Experimental results

formula	volume of the unit cell (experimental) [Å³]
LiTiS2 (P-3m1, 4 atoms per cell, diffraction)	64
LiMn2O4 (Fd-3m, Z = 8, diffraction)	560